Calculated properties

We ran r2SCAN on Ti4O3N (space group Pm-3m) and found that its shear modulus G is 110 GPa, its E is 285 GPa, its Poisson's ratio ν is 0.29, its mass density is 5.44 g/cm3, its bulk modulus of elasticity is 230 GPa and its elastic anisotropy index Aᵁ is 2.1.

We ran r2SCAN on CaB2C14 (space group Cmmm) and found that its shear modulus G is 83 GPa and its E is 204 GPa.

When BaCu4VO(PO4)4 (space group P42_12) is calculated with r²SCAN+U+rVV10, the shear modulus G is 42 GPa and the E is 108 GPa.

When Ga2S (space group P-3m1) is calculated with r²SCAN+rVV10, the shear modulus G is 34 GPa and the E is 84 GPa.

When MgHf3Pt2 (space group Pmc2_1) is calculated with r2SCAN, the shear modulus G is 38 GPa and the E is 105 GPa.

We ran r²SCAN+rVV10 on La3PTe2 (space group P-3m1) and found that its shear modulus G is 34.6 GPa, its E is 88.2 GPa, its Poisson's ratio ν is 0.28, its mass density is 6.17 g/cm3, its bulk modulus of elasticity is 65.5 GPa and its elastic anisotropy index Aᵁ is 2.2.

We ran r2SCAN on LuCu4Be (space group R3m) and found that its shear modulus G is 58 GPa and its E is 152 GPa.

When Zr2VS4 (space group C2/m) is calculated with r2SCAN, the shear modulus G is 54.6 GPa, the E is 135 GPa, the Poisson's ratio ν is 0.23, the mass density is 4.50 g/cm3, the bulk modulus of elasticity is 83.8 GPa and the elastic anisotropy index Aᵁ is 0.43.

We ran r²SCAN+U on MnPdSO6 (space group P-31c) and found that its shear modulus G is 74 GPa and its E is 191 GPa.

When Cu3SiSe2S2 (space group C2) is calculated with r2SCAN, the shear modulus G is 30.0 GPa, the E is 80.1 GPa, the Poisson's ratio ν is 0.34, the mass density is 4.84 g/cm3, the bulk modulus of elasticity is 82.0 GPa and the elastic anisotropy index Aᵁ is 0.98.

We ran r2SCAN on V2Tc2CoSi (space group P-3m1) and found that its shear modulus G is 130 GPa and its E is 331 GPa.

We ran r²SCAN+U on Co2Mn3Cr(PO4)6 (space group P1) and found that its shear modulus G is 52.1 GPa, its E is 140 GPa, its Poisson's ratio ν is 0.34, its mass density is 3.58 g/cm3, its bulk modulus of elasticity is 148 GPa and its elastic anisotropy index Aᵁ is 1.5.

When AgCdInS3 (space group Cm) is calculated with r²SCAN+rVV10, the shear modulus G is 14 GPa and the E is 38 GPa.

When La2MgP2 (space group P4/mbm) is calculated with r2SCAN, the shear modulus G is 44.5 GPa, the E is 110 GPa, the Poisson's ratio ν is 0.24, the mass density is 4.95 g/cm3, the bulk modulus of elasticity is 68.9 GPa and the elastic anisotropy index Aᵁ is 0.15.

When Dy2Tc2O7 (space group Fd-3m) is calculated with r2SCAN, the shear modulus G is 103 GPa, the E is 265 GPa, the Poisson's ratio ν is 0.29, the mass density is 7.90 g/cm3, the bulk modulus of elasticity is 207 GPa and the elastic anisotropy index Aᵁ is 0.01.

When BaYScZrO6 (space group R3) is calculated with r2SCAN, the shear modulus G is 75 GPa and the E is 193 GPa.

We ran r2SCAN on Hf4AlC2Te (space group P-6m2) and found that its shear modulus G is 108 GPa, its E is 259 GPa, its Poisson's ratio ν is 0.20, its mass density is 10.9 g/cm3, its bulk modulus of elasticity is 145 GPa and its elastic anisotropy index Aᵁ is 0.02.

We ran r²SCAN+rVV10 on CaGa2BiAs (space group P2_1/m) and found that its shear modulus G is 33 GPa and its E is 82 GPa.

When Nd2Si2O7 (space group P21/c) is calculated with r2SCAN, the shear modulus G is 52 GPa and the E is 134 GPa. In experiments on Nd2Si2O7 (type A, P41), the Young's modulus is 153 GPa (ceramic, 300 K, nanoindentation).

We ran r2SCAN on Pd3P (space group Pnma) and found that its shear modulus G is 36.1 GPa, its E is 101 GPa, its Poisson's ratio ν is 0.40, its mass density is 9.92 g/cm3, its bulk modulus of elasticity is 160 GPa and its elastic anisotropy index Aᵁ is 1.4. Experiment gives Pd3P (Pnma) a density of 10.275 g/cm³ (x-ray).

When NiBeSi (space group F-43m) is calculated with r2SCAN, the shear modulus G is 40 GPa and the E is 111 GPa.

We ran r2SCAN on Y2Mg3Cu4 (space group C2/m) and found that its shear modulus G is 23.7 GPa, its E is 63.7 GPa, its Poisson's ratio ν is 0.34, its mass density is 4.87 g/cm3, its bulk modulus of elasticity is 65.9 GPa and its elastic anisotropy index Aᵁ is 1.6.

When Li2TeO4 (space group R-3c) is calculated with r2SCAN, the shear modulus G is 42 GPa and the E is 108 GPa.

We ran r²SCAN+U on BaCoF5 (space group P2_12_12_1) and found that its shear modulus G is 23.8 GPa, its E is 60.3 GPa, its Poisson's ratio ν is 0.27, its mass density is 4.92 g/cm3, its bulk modulus of elasticity is 38.9 GPa and its elastic anisotropy index Aᵁ is 1.6.

When TiV8 (space group P-3m1) is calculated with PBEsol, the shear modulus G is 30 GPa and the E is 85 GPa.

When SrCaZn (space group P4/nmm) is calculated with r²SCAN+rVV10, the shear modulus G is 15 GPa and the E is 36 GPa.

When SrCoAl6 (space group P4/mmm) is calculated with r2SCAN, the shear modulus G is 50.5 GPa, the E is 125 GPa, the Poisson's ratio ν is 0.24, the mass density is 3.39 g/cm3, the bulk modulus of elasticity is 78.6 GPa and the elastic anisotropy index Aᵁ is 0.03.

When Co25Al4 (space group I-43m) is calculated with r2SCAN, the shear modulus G is 54 GPa.

We ran r²SCAN+rVV10 on C16H8S3 (space group Pmn21) and found that its shear modulus G is 6.4 GPa, its E is 16.6 GPa, its Poisson's ratio ν is 0.30, its mass density is 1.66 g/cm3, its bulk modulus of elasticity is 12.6 GPa and its elastic anisotropy index Aᵁ is 3.2.

When LaMg2Ge2 (space group P4/mmm) is calculated with r2SCAN, the shear modulus G is 48.5 GPa, the E is 117 GPa, the Poisson's ratio ν is 0.20, the mass density is 4.92 g/cm3, the bulk modulus of elasticity is 65.6 GPa and the elastic anisotropy index Aᵁ is 0.22.

When CaY2O2 (space group I4/mmm) is calculated with r²SCAN+rVV10, the shear modulus G is 25.5 GPa, the E is 64.0 GPa, the Poisson's ratio ν is 0.26, the mass density is 3.19 g/cm3, the bulk modulus of elasticity is 42.3 GPa and the elastic anisotropy index Aᵁ is 1.9.

We ran r2SCAN on SrPb3 (space group Pm-3m) and found that its shear modulus G is 22 GPa and its E is 55 GPa.